Simulation summary

[Hartree-Fock] CaMg₂N₂ (calcium magnesium nitride) [P3̄m1]: calculated max. energy gap near EF = 10.31 eV, calculated ε(lowest unoccupied) − ε(highest occupied) = 10.31 eV; vs expt.: band gap 3.2 eV (trigonal P-3m1, powder, 300 K, diffuse reflectance)
[HSE06] Zn2SiO4 [I-42d]: calculated max. energy gap near EF = 4.740 eV, calculated ε(lowest unoccupied) − ε(highest occupied) = 4.740 eV; vs expt.: Zn2SiO4 (willemite, R-3): band gap 5.4 eV
[r²SCAN0] BeGaAlTe₄ [I4̄], neutral Ga antisite on the Al site, 35-atom cell: calculated max. energy gap near EF = 2.621 eV, calculated ε(lowest unoccupied) − ε(highest occupied) = 2.621 eV
[EV93] SrLaAgSSe2 [Cmcm]: calculated max. energy gap near EF = 1.973 eV, calculated ε(lowest unoccupied) − ε(highest occupied) = 1.973 eV